{"compound": "La2PtZnN", "space_group": "P4/mmm", "method": "DFT-PBEsol", "min. optical phonon freq. at Γ (imag. as negative) [cm^-1]": 23.06}
{"compound": "nickel copper arsenide (NiCuAs)", "space_group": "P4/nmm, no. 129", "method": "DFT-r2SCAN", "Cu quadrupolar coupling constant CQ (absolute value) [MHz]": 15.4, "highest nuclear quadrupole resonance frequency of copper [MHz]": 7.68, "zz component of the As electric-field-gradient tensor in its principal axis system [×10²¹ V/m²]": -8.45, "EFG asymmetry parameter η at the As site": 0.00, "As quadrupolar coupling constant CQ (absolute value) [MHz]": 63.5, "highest nuclear quadrupole resonance frequency of arsenic [MHz]": 31.8}
{"compound": "cesium rubidium silver antimonide (CsRb3Ag2Sb2)", "space_group": "Pm, no. 6", "method": "r²SCAN+rVV10", "electron effective mass along b [m₀]": 0.26, "electron effective mass at 16° from the a axis [m₀]": 0.53, "electron effective mass along a direction 16° from the reciprocal axis c* [m₀]": 0.68}
{"compound": "potassium gold selenide (KAuSe)", "space_group": "Pnma, no. 62", "method": "DFT-r2SCAN", "mass per unit volume [g/cc]": 5.334, "average nearest-neighbor distance ⟨dNN⟩ [Å]": 2.721, "a-axis length [Å]": 10.35, "lattice parameter b [Å]": 6.350, "cell length c [Å]": 5.972, "average distance d_avg from Se to the 2 nearest atoms [Å]": 2.444}
{"compound": "CePdAl3", "space_group": "I4mm", "method": "DFT-r2SCAN", "logarithmic volume derivative of the magnetic moment": 1.19, "bulk modulus [GPa]": 86.7}
{"compound": "rubidium aluminum bromide (RbAlBr6)", "space_group": "P1, no. 1", "method": "r²SCAN+rVV10", "volume [Å³/atom]": 34.5}
{"compound": "lanthanum scandium aluminum oxide (La3Sc2AlO9)", "space_group": "P21/c, no. 14", "method": "DFT-r2SCAN", "E_form [eV/atom]": -3.75}
{"compound": "CaTbMo2O8", "space_group": "I-4", "method": "r²SCAN+U", "remark": "4f levels left out", "E above hull [meV per atom]": 28, "mass per unit volume [g/cc]": 5.66, "total moment (4f moments not included) [μB per formula unit]": 0.00}
{"compound": "PdGeF6", "space_group": "R-3m", "method": "DFT-PBEsol", "remark": "doubtful", "volume [Å³/atom]": 15.6}
{"compound": "Sc-Rh-Sn compound Sc2RhSn", "space_group": "P4/mmm, no. 123", "method": "DFT-r2SCAN", "average atomic basin volume of scandium from Bader analysis [Å³]": 11.6, "average atomic basin volume of rhodium from Bader analysis [Å³]": 24.9, "average atomic basin volume of tin from Bader analysis [Å³]": 30.4}
{"compound": "hafnon (HfSiO4)", "system": "complex formed by La at the Hf position and P at the Si position", "method": "DFT-HSE06", "binding energy (positive means attraction) for EF at the VBM [eV]": -0.25, "binding energy (positive means attraction) for EF at midgap [eV]": 0.52, "binding energy (positive means attraction) for neutral pair from neutral constituents [eV]": 6.67}
{"compound": "Ca2RhVO6", "space_group": "P21/c", "method": "r²SCAN shifted to the HSE06 gap", "computed onset–gap separation (E_onset − E_gap) [eV]": 0.20, "absorption threshold for vertical transitions at α = 10 μm⁻¹ [eV]": 1.99, "α_direct at λ = 589 nm [per μm]": 16, "ideal PCE at 0.5 μm absorber thickness (direct transitions only) [%]": 22.9}
{"compound": "Fe2Se3", "space_group": "C2/m", "method": "DFT-r2SCAN", "closest Fe–Se contact distance [Å]": 2.41}
{"compound": "barium platinum sulfide (BaPtS2)", "space_group": "Cmcm, no. 63", "method": "r²SCAN+rVV10", "G [GPa]": 16.6, "elastic modulus (E) [GPa]": 44.7, "Poisson ratio": 0.34, "mass per unit volume [g/cc]": 6.47, "bulk modulus [GPa]": 46.8, "universal elastic anisotropy (AU)": 3.9}
{"compound": "Fe-Ni compound Fe7Ni2", "space_group": "P-3m1, no. 164", "method": "SOGGA11", "average DOS within approximately ±0.2 eV of the Fermi level [states/eV per atom]": 1.236, "spin polarization near EF [%]": -70.63, "largest single-site spin moment (m_max) [μB]": 2.680}
{"compound": "α-SrSiO3", "space_group": "C2/c", "method": "rVV10", "E_form [eV/atom]": -3.15, "lab value": "formation enthalpy -1633 kJ/mol (298 K, Kubaschewski's thermochemical tables)"}
{"compound": "Ti-Ru-Rh compound TiRuRh2", "space_group": "P4/mmm, no. 123", "method": "DFT-r2SCAN", "closest Ru–Rh contact distance [Å]": 2.70, "closest Ti–Rh contact distance [Å]": 2.70}
{"compound": "La-Pd-Cu compound La2Pd5Cu5", "space_group": "Pmmm, no. 47", "method": "DFT-r2SCAN", "La 5d partial density of states at the Fermi level per eV per La atom": 0.54, "La 4f partial density of states at the Fermi level per eV per La atom": 0.056, "Pd 4d partial density of states at the Fermi level per eV per Pd atom": 0.18, "Cu 3d partial density of states at the Fermi level per eV per Cu atom": 0.089}
{"compound": "YInF6", "space_group": "Fm-3m", "method": "SevenNet-0 (machine-learned potential)", "min. optical phonon freq. at Γ (imag. as negative) [cm^-1]": -27.82}
{"compound": "barium zinc titanium selenide (BaZnTiSe4)", "space_group": "P4/nbm, no. 125", "system": "mobile holes (h⁺)", "method": "HSE06 + SOC", "absolute Seebeck coefficient S(T = 300 K) at doping level N = 1e+18 cm⁻³ [μV K⁻¹]": 544, "absolute Seebeck coefficient S(T = 300 K) at doping level N = 1e+19 cm⁻³ [μV K⁻¹]": 347, "absolute Seebeck coefficient S(T = 300 K) at doping level N = 1e+20 cm⁻³ [μV K⁻¹]": 163, "absolute Seebeck coefficient S(T = 300 K) at doping level N = 1e+21 cm⁻³ [μV K⁻¹]": 45}
{"compound": "potassium lanthanum indium sulfide (K3La2InS6)", "space_group": "C2/m, no. 12", "method": "r²SCAN+rVV10", "b-axis hole effective mass [m₀]": 2.0, "hole effective mass at 2 degrees from the crystallographic a direction [m₀]": 2.0, "valence-band hole effective mass at an angle of 2° to the reciprocal axis c* [m₀]": 4.9}
{"compound": "cesium lithium titanium fluoride (Cs2LiTiF6)", "space_group": "C2/m, no. 12", "method": "r²SCAN+U", "Li quadrupolar coupling constant CQ (absolute value) [MHz]": 0.136, "highest nuclear quadrupole resonance frequency of lithium [MHz]": 0.072, "zz component of the Ti electric-field-gradient tensor in its principal axis system [×10²¹ V/m²]": 9.77, "EFG asymmetry parameter η at the Ti site": 0.36, "Ti quadrupolar coupling constant CQ (absolute value) [MHz]": 58.4, "highest nuclear quadrupole resonance frequency of titanium [MHz]": 12.3}
{"compound": "C20H24Cl4N2O4Pd", "space_group": "P-1, no. 2", "method": "r²SCAN+rVV10", "C 2p electron count per atom (filled states)": 2.8, "occupied C 2p band center relative to the valence band maximum [eV]": -5.37, "O 2p electron count per atom (filled states)": 4.8, "occupied O 2p band center relative to the valence band maximum [eV]": -4.98, "Cl 3p electron count per atom (filled states)": 5.5, "occupied Cl 3p band center relative to the valence band maximum [eV]": -2.14}
{"compound": "Eu-Pd compound Eu5Pd2", "space_group": "C2/c, no. 15", "method": "DFT-r2SCAN", "C44 [GPa]": 18.1, "C55 [GPa]": 18.5, "C66 [GPa]": 8.7, "C15 [GPa]": 0.2, "C25 [GPa]": -1.3, "C35 [GPa]": 0.0}